Simulation summary

When RhSi/Si(110) is calculated with r2SCAN with HSE06 band edges (remark: this method failed its lab check), the n-type SBH is 0.65 eV and the p-type SBH is 0.46 eV. Experimentally, RhSi on Si has a Schottky barrier for electrons of 0.7 eV (reacted at 600 C) and a Schottky barrier for holes of 0.34 eV (p-type).

We ran r²SCAN on Ta2Nb2C3As2 (R-3m) and found that its enthalpy of formation is -0.5 eV/atom.

When a film of monoclinic VS4(11-1) on orthorhombic MoO3(100) is calculated with r2SCAN+rVV10, the work of separation is 0.252 J m-2, the shortest film–substrate distance is 2.85 angstrom and the interfacial dipole shift is -1.86 eV.

We ran r²SCAN on NiPd3Au2 (Cmmm) and found that its E_coh per atom is 4.00 eV/atom and its volumetric mass density is 14.08 g/cc.

We ran r²SCAN on LaPtAu (Pmma) and found that its NN Pt–Pt separation is 2.73 angstrom, its nearest-neighbour Pt–Au distance is 2.83 angstrom and its nearest-neighbour La–Pt distance is 2.94 angstrom.

We ran r2SCAN+rVV10 on NbSeS (P-3m1) and found that its interband contribution to ε_2 at 0.5 eV is 0.85, its interband contribution to ε_2 at 0.75 eV is 0.43, its interband contribution to ε_2 at 1 eV is 2.3, its interband contribution to ε_2 at 1.25 eV is 4.2, its interband contribution to ε_2 at 1.5 eV is 6.4 and its interband contribution to ε_2 at 2 eV is 5.7.

When Ti2CN (R-3m) is calculated with phonons alone in PBEsol, at 300 K, the 300 K mean free path of conduction electrons is 7.7 nm.

When the Pd(111)/CaSnO3(001) interface is calculated with r2SCAN+rVV10 with HSE06 band edges, the n-type SBH is 1.22 eV.

When La(Sr) in strontium zinc silicate (P-42_1m) (Δμ at the growth limit of lowest defect ΔH_f) is calculated with r2SCAN with HSE06 band edges (remark: further charges may be stable), the ΔE_f(q = +1) with the Fermi energy at the VBM is -3.34 eV.

When LiYCoF6 (P4_2nm) is calculated with r2SCAN+U, the principal EFG component V_zz at the Co site is -9.82 ×10²¹ V/m², the EFG asymmetry parameter η at the Co site is 0.13, the Co quadrupolar coupling constant C_Q (absolute value) is 99.8 MHz and the max. NQR freq. (Co) is 21.3 MHz.

When Ca2LaRu (Cmcm) is calculated with r2SCAN+rVV10, the reflectivity at 450 nm is 48 %, the reflectivity at 550 nm is 54 %, the reflectivity at 633 nm is 53 % and the reflectivity at 650 nm is 54 %.

When Pnma TiSi(001) on P-421m BaSe3(100) is calculated with r2SCAN+rVV10, the shortest film–substrate distance is 2.32 angstrom and the interfacial dipole shift is -0.77 eV.

When Pb3CdSe4 (P4/mmm) (-2% biaxial strain in the (100) plane) is calculated with B1WC, the calculated lowest direct band-gap energy E_dir is 0.641 eV.

When Y3Rh4Si4 (Immm) is calculated with r²SCAN, the enthalpy of formation is -1.1 eV/atom.

We ran HSE06 on Mg3PdAu5Zn3 (Imm2) (+1.5% uniaxial strain along [100]) and found that its volume per atom is 16 Å³/atom.

When C12H18MnO14S2 (P-1) is calculated with r2SCAN+U+rVV10, the Curie–Weiss temperature is -0.11 K.

When Ca2Pd2Cd (Immm) is calculated with r²SCAN, the electronic density of states at the Fermi level N(E_F) is 0.40 per eV per atom.

When TlPHSe3 (C2/m) is calculated with r2SCAN+rVV10, the energy above hull (E_hull) is 13 meV atom⁻¹, the E_coh per atom is 2.93 eV/atom, the volumetric mass density is 5.39 g/cc and the ΔE_f with SOC is -0.177 eV/atom.

When SrThN2 (R-3m) is calculated with r²SCAN, the Th quadrupolar coupling constant C_Q (absolute value) is 2637 MHz, the max. NQR freq. (Th) is 791 MHz, the principal EFG component V_zz at the N site is 1.07 ×10²¹ V/m², the EFG asymmetry parameter η at the N site is 0.00, the N quadrupolar coupling constant C_Q (absolute value) is 0.530 MHz and the max. NQR freq. (N) is 0.397 MHz.

We ran r²SCAN on a dilute In dopant in TiP-type zirconium monophosphide (remark: it replaces P; with a chemical potential of -2.41 eV for the replaced atom) and found that its heat of solution with respect to the pure elemental solute is 0.78 eV.

We ran the study of a defect (r2SCAN+rVV10, against HSE06's band edges) on H(i) in Al2SbAs (Pmm2) and found that its defect formation energy (DFE) with E_F at the center of the band gap, under defect-favoring growth conditions is 1.21 eV.

We ran r2SCAN+SOC on C4H12I4N2 (P-1) and found that its volume per atom is 15 Å³/atom. Measurements on it find a volume of 14.31 Å³/atom (85 K, diffraction).

When FeRh6Pt (P-6m2) is calculated with r²SCAN, the electron occupation of the 3d subshell per iron atom is 6.4, the normalized first moment of the occupied Fe 3d projected density of states about E_F is -3.82 eV, the electron occupation of the 4d subshell per rhodium atom is 8.2, the normalized first moment of the occupied Rh 4d projected density of states about E_F is -3.00 eV, the electron occupation of the 5d subshell per platinum atom is 8.8 and the normalized first moment of the occupied Pt 5d projected density of states about E_F is -4.25 eV.

We ran r2SCAN with HSE06 band edges on V(Cd) in Ag2CdSiS4 (Pmn2_1) (Δμ at the growth limit of lowest defect ΔH_f) (remark: further charges may be stable) and found that its formation energy with the Fermi level at midgap is 0.54 eV.

When CaZn(TeO3)2 (C2/c) is calculated with r2SCAN+rVV10, the rms vibrational amplitude of Te in the a direction at 298 K is 0.102 angstrom, the rms displacement of Te along the b axis at 298 K is 0.117 angstrom, the u_rms of Te along c at 298 K is 0.113 angstrom, the rms vibrational amplitude of O in the a direction at 298 K is 0.148 angstrom, the rms displacement of O along the b axis at 298 K is 0.153 angstrom and the u_rms of O along c at 298 K is 0.126 angstrom.

We ran optPBE-vdW on the BaSrZn2Sn2 (11-20) surface (P-3m1) (thickness t = 9.2 Å) and found that its workfunction is 3.4 eV.

When Ba(Rb) in Rb2TbScTe4 (P2/m) (at (0.5, 0.5, 0), Wyckoff 1e, for the growth condition that minimizes the defect's E_f) is calculated with r2SCAN+rVV10 with HSE06 band edges, the ΔE_f(q = +1) with the Fermi energy at the VBM is -0.95 eV and the ΔE_f(q = 0) with the Fermi energy at the VBM is 0.71 eV.

When Sr2RhCuZn6 (Fm-3m) is calculated with r²SCAN, the 400–700 nm absorption cross section per volume of a sphere in water in the small-particle limit is 15 μm²/μm³ and the 700–1350 nm absorption cross section per volume of a sphere in water in the small-particle limit is 7.1 μm²/μm³.

When BaMgRhGa2 (P4/mmm) is calculated with r²SCAN (remark: metallic, and in good metals electrons carry most of the heat), the B/G is 1.71, the longitudinal wave velocity is 4.52 km/s, the transverse sound velocity is 2.59 km/s, the average elastic wave velocity v_m is 2.88 km/s, the θ_Debye is 299 K and the minimum lattice thermal conductivity κ_min is 0.66 W m⁻¹ K⁻¹.

We ran HSE06 on the (001) surface of Sr3CuRhO6 (C2/c) (ending in O over SrCu, from the bulk band edges) and found that its conduction band minimum below the vacuum level is 3.1 eV.

We ran r²SCAN on Sr2Al2SiO7 (P2_1) (remark: signs depend on the cell's orientation) and found that its piezoelectric polarisation per unit strain, e34 is -0.04 C/m² and its piezoelectric polarisation per unit strain, e36 is 0.23 C/m².

When Ti2Cl3Br3 (Amm2) (-1.5% (010) biaxial strain) is calculated with r2SCAN+D3(BJ), the longest Br bond length in the first coordination shell is 2.571 angstrom and the lattice strain Δd/d_0 of the (010) planes is 0.827 %.